Computed values

compound & space group & system & method & remark & result & observed \\
\hline
YbRh$_{2}$Ge$_{2}$ & I4/mmm & - & phonons alone in PBEsol, at 300 K & - & mean free path of electrons at 300 K 12.6 nm & - \\
Lu$_{4}$N$_{2}$Se$_{3}$ & C2/m & - & HSE06 & - & theoretical least direct gap 2.35 eV & - \\
Pd & Fm$\bar{3}$m & (001) plane strained biaxially by +0.75% & PBE & - & resistivity times mean free path, ρλ (in the basal plane) 4.063 10⁻¹⁶ Ω m²; resistivity times mean free path, ρλ (along c) 4.088 10⁻¹⁶ Ω m² & - \\
ordered In$_{0.25}$Ga$_{0.75}$N & Pmn2$_{1}$ & - & r2SCAN & - & electronic permittivity by r2SCAN 5.91 & - \\
PtF4 & Cmce & - & HSE06 & - & theoretical least direct gap 1.94 eV & - \\
ordered AlP$_{0.75}$As$_{0.25}$(010) surface & Cm & 9.8 Å slab & SCAN & - & surface electron affinity 4.7 eV & - \\
AgP2 & P21/c & - & HSE06 & - & formation energy -0.1 eV per atom & formation enthalpy -10.7 kcal/mol (298 K) \\
Al$_{2}$BP$_{3}$ & P3m1 & - & PET-OMat-S (machine-learned potential) & - & mean lattice thermal conductivity at 300 K 28.94 W/(m K); lattice thermal conductivity across the c axis at 300 K 27.82 W/(m K); lattice thermal conductivity along the c axis at 300 K 31.16 W/(m K); mean lattice thermal conductivity at 300 K with a single isotope of each element 29.04 W/(m K) & - \\
AgHgCl3 & R3c & - & r2SCAN+rVV10 & - & shear modulus 5 GPa; Young's modulus 16 GPa & - \\
double perovskite Ba$_{2}$ScNbO$_{6}$ & - & - & r2SCAN & - & volume 14 Å³ per atom & - \\
Sr8(O2)9 & P-1 & - & r2SCAN & - & volume 14 Å³ per atom & - \\
RuO2 & P42/mnm & neutral B interstitial, 24-atom cell, Ru-rich & PET-OMAD-S (machine-learned potential) & - & formation energy -1.4 eV & - \\
CaZnSe2 & P3m1 & - & HSE03 & - & theoretical band gap 2.2 eV & - \\
fluorite-type PtSn$_{2}$ & Fm$\bar{3}$m & - & r2SCAN & - & phonon-limited resistivity at 300 K 12 μΩ cm & - \\
LaAuGe & P6$_{3}$mc & neutral nitrogen interstitial, relative to the pure elements, supercell of 24 atoms & PBEsol & doubtful: it includes the strain energy of another functional's geometry & formation energy -1.2 eV & - \\
NaCl-type ScBi & - & - & revTPSS & - & density of states within about 0.2 eV of the Fermi level 0.193 states/eV per atom; mean Fermi velocity 6.601 10⁵ m/s; shear modulus (Hill average) 33.18 GPa; Young's modulus (Hill average) 84.71 GPa; elastic constant C11 150.6 GPa; elastic constant C12 19.44 GPa & - \\
B$_{2}$NP & P$\bar{4}$m2 & ε = +4.5% along [001], all other strain components zero & PBEsol & - & theoretical smallest direct gap 0.454 eV & - \\
Co$_{2}$AlSi$_{2}$ & P$\bar{3}$m1 & non-spin-polarized & r2SCAN & - & theoretical band gap 0.0 eV & - \\
LaRu$_{2}$Si$_{2}$ & Fmmm & - & LDA & - & volume 17 Å³ per atom & - \\
NaAu$_{2}$Sn & Cmcm & - & r2SCAN & - & formation energy -0.3 eV per atom & - \\
3R-CuAlO$_{2}$ & - & - & PBEsol & - & shear modulus (Hill average) 82.57 GPa; Young's modulus (Hill average) 215.2 GPa; elastic constant C11 301.6 GPa; elastic constant C12 77.06 GPa; elastic constant C13 94.57 GPa; elastic constant C33 581.0 GPa & - \\
KBaP & F$\bar{4}$3m & - & DD-r2SCANH with spin-orbit coupling & - & theoretical band gap 2.3 eV & - \\
Mo$_{6}$IrSi & Pm$\bar{3}$ & compare: mixture & LDA & - & volume in LDA 14.51 Å³ per atom; formation energy in LDA -0.247 eV per atom & - \\
Zr$_{6}$CN$_{3}$ & R3 & - & LDA & - & density of states within about 0.2 eV of the Fermi level 0.623 states/eV per atom & - \\
KPtGe & P2$_{1}$3 & - & r2SCAN & - & density 6.62 g/cm³; cohesive energy 3.94 eV/atom; states at Fermi level 0.53 per eV per atom & - \\
CuO & P42/mmc & neutral O vacancy, 32-atom cell, Cu-rich & PET-OMAD-S (machine-learned potential) & - & formation energy 0.7 eV & - \\
NaLiY2F8 & Cmcm & - & r2SCAN+rVV10 & - & volume 12 Å³ per atom & volume 12.46 Å³/atom (293 K, diffraction) \\
CsScS$_{2}$ & P6$_{3}$/mmc & - & r2SCAN, of the electrons alone, at long wavelengths & - & birefringence 0.194; refractive index 2.317 & - \\
Cs2CrF6 & Fm-3m & start: HSE06 & spin-polarised G0W0@HSE06 (with PBE+U's spin-orbit coupling added) & - & band gap by G0W0 from HSE06 with spin-orbit coupling 5.15 eV; splitting of the conduction edge between the spins by G0W0 from HSE06 with spin-orbit coupling 1.36 eV; margin from the conduction edge up to the lowest empty d level by G0W0 from HSE06 with spin-orbit coupling 0.00 eV & - \\
ScAlN2 & R3m & - & PBEsol & - & lowest optical phonon at the zone centre (negative if imaginary) 161.6 cm⁻¹; mean lattice thermal conductivity at 300 K 77.63 W/(m K); lattice thermal conductivity across the c axis at 300 K 91.06 W/(m K); lattice thermal conductivity along the c axis at 300 K 50.78 W/(m K); mean lattice thermal conductivity at 300 K with a single isotope of each element 77.69 W/(m K) & - \\
YAgO2 & R-3m & - & r2SCAN & - & volume 16 Å³ per atom & - \\
Bi$_{7}$Sb & R3m & -2% strain applied along the [0001] axis & r2SCAN & - & theoretical band gap 0.0 eV & - \\